{"formula": "FeHfB2", "sg": "Pnma, no. 62", "xc": "DFT-r2SCAN", "absolute value of the spin moment μS at the Fe site (SOC included) [Bohr magnetons]": 1.78, "total spin magnetic moment with spin-orbit coupling [μB per formula unit]": 1.79}
{"formula": "IrCoHf2Zr2Si4", "sg": "C222, no. 21", "case": "with the lattice vectors of Zr2Ta2CoIrSi4", "xc": "BLYP", "density of states within about 0.2 eV of the Fermi energy [states/eV per atom]": 0.666, "spin polarisation in the vicinity of the Fermi level [%]": -3.27, "largest local spin magnetic moment μ_spin [Bohr magnetons]": 0.686}
{"formula": "TeSeO4", "sg": "Pmc21, no. 26", "xc": "DFT-HSE06", "calculated minimum direct energy gap [eV]": 4.20}
{"formula": "Sc3Si5", "sg": "Fdd2, no. 43", "xc": "DFT-r2SCAN", "temperature coefficient of resistivity at 300 K [% per K]": 0.40, "specific electrical resistance at 77 K [micro-ohm cm]": 4.0, "resistivity of a 8 nm nanowire along the most favorable of the three axes at 300 K [micro-ohm cm]": 44, "current-weighted electron mean free path at 300 K [nm]": 6.4, "τ_Drude (300 K) [fs]": 12, "carrier thermal conductivity at 300 K according to the Wiedemann–Franz law [W/m·K]": 20}
{"formula": "RbBa2Pt8", "sg": "Cm", "case": "(11-1) surface", "xc": "DFT-r2SCAN", "surface energy σ [J/m2]": 1.0}
{"formula": "CuNi3Co", "sg": "R3m, no. 160", "xc": "DFT-r2SCAN", "C11 [GPa]": 383, "C12 [GPa]": 146, "C13 [GPa]": 112, "C33 [GPa]": 386, "C44 [GPa]": 72.1, "C14 [GPa]": -38.1}
{"formula": "cubic ScS(100)/monoclinic Pd5B2(11-1)", "xc": "r2SCAN+rVV10", "work of separation W_sep [J/m2]": 2.08, "shortest nearest-neighbor distance across the interface [Å]": 2.38, "contact potential difference [eV]": -2.06}
{"formula": "Pd7Cu4Au", "sg": "P-3m1", "xc": "DFT-r2SCAN", "optical dielectric constant (real part, 633 nm)": -9.4, "imaginary dielectric function ε2(633 nm)": 18}
{"formula": "Fe2NiSe4", "sg": "C2/m, no. 12", "xc": "DFT-r2SCAN", "C46 [GPa]": 1.9}
{"formula": "rankinite (Ca3Si2O7)", "case": "holes", "xc": "HSE06+SOC", "(PF/τ)_max (300 K) [×10¹⁰ W/(m K² s)]": 6.4, "(PF/τ)_max (600 K) [×10¹⁰ W/(m K² s)]": 8.0}
{"formula": "AuHgAg2Cl6", "sg": "P1, no. 1", "xc": "DFT-HSE06", "maximum absolute local magnetic moment on Au (atomic-sphere integration) [Bohr magnetons]": 0.45, "maximum absolute local magnetic moment on Cl (atomic-sphere integration) [Bohr magnetons]": 0.11}
{"formula": "Zr2RhZn", "sg": "Amm2", "xc": "DFT-r2SCAN", "E_form [eV per atom]": -0.5}
{"formula": "Ni3Sn(PO4)4", "sg": "Pm", "xc": "DFT-r2SCAN", "volume per atom [A^3/atom]": 11}
{"formula": "TbN", "sg": "Fm-3m", "observed": "density 9.55 g/cm³ (cubic, 298 K)", "xc": "DFT-r2SCAN", "remark": "4f levels left out", "energy above hull (E_hull) [meV atom⁻¹]": 0.0, "theoretical density [g/cm³]": 9.61}
{"formula": "La2NiPt3Si4", "sg": "P-4m2", "xc": "DFT-r2SCAN", "E_form [eV per atom]": -1.1}
{"formula": "BaMgGe", "sg": "P63/mmc", "observed": "BaMgGe (P4/nmm): volume 28.42 Å³/atom (diffraction)", "xc": "DFT-r2SCAN", "volume per atom [A^3/atom]": 31}
{"formula": "Fe2MoCrAs4", "sg": "Pm, no. 6", "xc": "DFT-r2SCAN", "length of lattice vector a [Å]": 5.805, "b lattice parameter [Å]": 3.425, "unit-cell parameter c [Å]": 6.227, "theoretical density [g/cm³]": 7.501, "mean NN distance [Å]": 2.438, "angle β between the conventional lattice vectors a and c [°]": 90.42}
{"formula": "ordered Ga0.875Al0.125As", "sg": "F-43m, no. 216", "case": "vacancy on the Al sublattice", "xc": "DFT-HSE06", "ZPL energy for hole capture by the -3 charge state [eV]": 0.95}
{"formula": "PtYAsO6", "sg": "P312, no. 149", "xc": "DFT-r2SCAN", "compression modulus [GPa]": 178}
{"formula": "InPd", "sg": "Pm-3m, no. 221", "case": "(110) biaxial strain, ε = +1.2%", "xc": "DFT (LDA)", "density of states within about 0.2 eV of the Fermi energy [states/eV per atom]": 0.354, "avg. Fermi velocity vF [10⁵ m/s]": 9.898, "elastic strain energy [meV atom⁻¹]": 2.974, "⟨σ∥⟩ (tension positive) [GPa]": 2.227}
{"formula": "bixbyite In2O3", "case": "P in an interstitial position, growth conditions most conducive to defect formation", "xc": "r2SCAN with HSE06 band edges", "remark": "further charges may be stable", "E_form at the VBM (q = +5) [eV]": -7.48, "E_form at the VBM (q = +4) [eV]": -5.40, "E_form at the VBM (q = +3) [eV]": -3.50, "E_form at the VBM (q = 0) [eV]": 3.93}
{"formula": "Ce2NBr3", "sg": "I41/a", "xc": "r2SCAN+U shifted to the HSE06 gap", "E_onset (direct absorption, α = 1/μm) [eV]": 3.84, "calculated absorption onset energy minus bandgap [eV]": 0.03, "E_onset (direct absorption, α = 10/μm) [eV]": 5.58, "direct contribution to the absorption coefficient at 589 nm [per μm]": 0.00, "theoretical maximum power conversion efficiency of a 0.5 μm thick solar cell from direct absorption [%]": 0.2}
{"formula": "Ir3Ta2Mg2", "sg": "R-3m, no. 166", "case": "Ru-on-Ir substitution (11-fold site), sublattice concentration 1/12", "xc": "r2SCAN+SOC", "density of states within about 0.4 eV of the Fermi energy [states/eV per atom]": 0.351}
{"formula": "OsCa3N3", "sg": "P63/m, no. 176", "xc": "DFT-r2SCAN", "absolute value of the spin moment μS at the Os site (SOC included) [Bohr magnetons]": 0.51}